Computed values

* ScAg2CoF7 [Imma]: r2SCAN+rVV10 (remark: not the ground state; doubtful: the run may have ended in a false, metastable or unconverged electronic or spin state) calculated largest energy gap near the Fermi level 0.729 eV, calculated HOMO-LUMO energy gap ΔE$_{HL}$ 0.020 eV
* VNbO$_{4}$ [P2/c]: PBEsol0 calculated largest energy gap near the Fermi level 2.999 eV, calculated HOMO-LUMO energy gap ΔE$_{HL}$ 2.999 eV, maximum spin magnetic moment on a single atom 1.623 μB
* CdZnSe$_{2}$ [I$\bar{4}$2d], selenium-site antimony, 1 out of 16: DD-r2SCANH (remark: doubtful) calculated largest energy gap near the Fermi level 0.862 eV, cell spin magnetic moment 1 μB; vs measured: undoped CdZnSe2 (alloy, F-43m): band gap = 2.1 eV (experimental value quoted from Adachi's 2009 compilation)
* HgSnAs$_{2}$ [I$\bar{4}$2d]: CAM-B3LYP (remark: doubtful) calculated largest energy gap near the Fermi level 1.039 eV, calculated HOMO-LUMO energy gap ΔE$_{HL}$ 1.039 eV
* wolframite-type gallium orthotantalate, oxygen-site carbon (next to 2 Ga and 1 Ta), 6.25% C-doped: r2SCAN+rVV10 calculated largest energy gap near the Fermi level 2.466 eV, calculated HOMO-LUMO energy gap ΔE$_{HL}$ 2.466 eV; vs measured: undoped GaTaO4 (P2/c): band gap = 4.61 eV (powder, diffuse reflectance)
* Mo$_{4}$S$_{2}$Se$_{3}$Te$_{3}$ [P1], tellurium-site bismuth (site 2 of 3), 1 out of 6: TASK calculated largest energy gap near the Fermi level 0.468 eV, calculated HOMO-LUMO energy gap ΔE$_{HL}$ 0.000 eV
* Mg3N2 [Ia-3]: BLYP calculated largest energy gap near the Fermi level 1.950 eV, calculated HOMO-LUMO energy gap ΔE$_{HL}$ 1.950 eV; vs measured: band gap = 2.8 eV (anti-bixbyite)
* Ti$_{4}$Pt$_{4}$Ge$_{3}$Si [Cm], neutral antisite platinum on the germanium sublattice (site 1 of 3), 36 atoms per supercell: N12 (remark: doubtful: the moment doesn't fit the electron count, so bands are partly filled on this k-mesh) calculated largest energy gap near the Fermi level 0.467 eV, calculated HOMO-LUMO energy gap ΔE$_{HL}$ 0.000 eV
* AgAlSnSe4 [I-4], P substituting for Se, 1 in 20: DD-r2SCANH calculated largest energy gap near the Fermi level 1.774 eV, calculated HOMO-LUMO energy gap ΔE$_{HL}$ 1.774 eV, cell spin magnetic moment 1 μB, maximum spin magnetic moment on a single atom 0.468 μB; vs measured: undoped AgAlSnSe4 (tetragonal): band gap = 1.85 eV
* AuSbS2 [P-1]: HSE06+D3 calculated largest energy gap near the Fermi level 1.934 eV, calculated HOMO-LUMO energy gap ΔE$_{HL}$ 1.934 eV
* CuAsO$_{2}$, neutral missing oxygen atom in a sheet, 32 atoms per supercell: HISS calculated largest energy gap near the Fermi level 3.344 eV, calculated HOMO-LUMO energy gap ΔE$_{HL}$ 3.344 eV
* YScCS [R3m], carbon-site nitrogen, 1 out of 13: mTASK calculated largest energy gap near the Fermi level 0.544 eV, calculated HOMO-LUMO energy gap ΔE$_{HL}$ 0.000 eV
* Lu$_{2}$AlNbO$_{7}$ [Cm], neutral missing oxygen atom (site 3 of 5), 33 atoms per supercell: hybrid DFT (HSE06) calculated largest energy gap near the Fermi level 3.019 eV, calculated HOMO-LUMO energy gap ΔE$_{HL}$ 3.019 eV
* H2MnAsO5 [C2/c]: hybrid DFT (HSE06) (remark: not the ground state) calculated largest energy gap near the Fermi level 3.345 eV, calculated HOMO-LUMO energy gap ΔE$_{HL}$ 3.345 eV, maximum spin magnetic moment on a single atom 3.487 μB
* zinc telluride (ZnTe) [R$\bar{3}$m], neutral missing zinc atom, 28 atoms per supercell: DFT-LDA (remark: doubtful: the moment doesn't fit the electron count, so bands are partly filled on this k-mesh) calculated largest energy gap near the Fermi level 0.893 eV, calculated HOMO-LUMO energy gap ΔE$_{HL}$ 0.000 eV; vs measured: undoped ZnTe (F-43m): band gap = 2.28 eV (298 K)
* RbScTe$_{2}$ [R3m], tellurium-site antimony (site 2 of 2), 1 out of 14: DFT (PBEsol) calculated largest energy gap near the Fermi level 0.579 eV, calculated HOMO-LUMO energy gap ΔE$_{HL}$ 0.000 eV
* cubic Rb$_{2}$HgC$_{4}$N$_{4}$: DFT (r2SCAN) calculated largest energy gap near the Fermi level 6.408 eV, calculated HOMO-LUMO energy gap ΔE$_{HL}$ 6.408 eV
* SrAl$_{2}$Se$_{4}$ [Cccm]: DFT-LDA calculated largest energy gap near the Fermi level 2.790 eV, calculated HOMO-LUMO energy gap ΔE$_{HL}$ 2.790 eV
* Ga$_{4}$Al$_{3}$As$_{7}$ [Imm2], neutral antisite aluminum on the gallium sublattice (site 1 of 4), 28 atoms per supercell: r2SCAN0 calculated largest energy gap near the Fermi level 2.762 eV, calculated HOMO-LUMO energy gap ΔE$_{HL}$ 2.762 eV
* copper selenophosphate (Cu$_{3}$PSe$_{4}$) [Pmn2$_{1}$], copper-site manganese (site 2 of 2), 1 out of 12: TPSSh (remark: doubtful: the result may owe much to the strain of another method's geometry) calculated largest energy gap near the Fermi level 0.420 eV, calculated HOMO-LUMO energy gap ΔE$_{HL}$ 0.420 eV; vs measured: undoped Cu3PSe4 (Pmn21): band gap = 1.4 eV (powder, 295 K, diffuse reflectance)
* Bi$_{2}$MoO$_{6}$ [P4$_{2}$/mnm], bismuth-site antimony, 1 out of 8: HISS calculated largest energy gap near the Fermi level 2.257 eV, calculated HOMO-LUMO energy gap ΔE$_{HL}$ 2.257 eV; vs measured: undoped Bi2MoO6 (Pca21): band gap = 2.8 eV
* Sn2Pt2S5Se3 [P3m1], neutral S vacancy (site 1 of 5), 36-atom cell: r2SCANh calculated largest energy gap near the Fermi level 1.213 eV, calculated HOMO-LUMO energy gap ΔE$_{HL}$ 1.213 eV
* Ca$_{2}$VMnO$_{7}$ [Cm]: hybrid DFT (HSE06) calculated largest energy gap near the Fermi level 3.159 eV, calculated HOMO-LUMO energy gap ΔE$_{HL}$ 3.159 eV, maximum spin magnetic moment on a single atom 1.593 μB